Computed values

MACE-MPA-0 (machine-learned potential) predicts that wurtzite ZnO [P63mc] has a volume of 12 A^3/atom. Experiment gives it a volume of 11.90 Å³/atom (293 K, diffraction).

r²SCAN+rVV10 predicts that ZrSc₃K₃Te₈ [R3̄m] has a volume of 33 A^3/atom.

LDA predicts that TaTe₂ [R3m] has a volume of 25 A^3/atom. In experiments on TaTe2 (C2/m), the volume is 26.32 Å³/atom (diffraction).

PBEsol predicts that ordered Ti₄Sn₀.₅Ge₀.₅N₂O [Imm2] (-1.2% biaxial strain in the (001) plane) has a volume of 11 A^3/atom.

HSE06 gives PtZrGe₂ [P4/nmm] a volume of 17 A^3/atom.

r²SCAN gives YMgPt4Al2 [R-3m] a volume of 17 A^3/atom.

SCAN gives YCsS₂ [R3̄m] a volume of 29 A^3/atom.

PBE+U gives Cs2KMn2F7 [I4/mmm] a volume of 18 A^3/atom.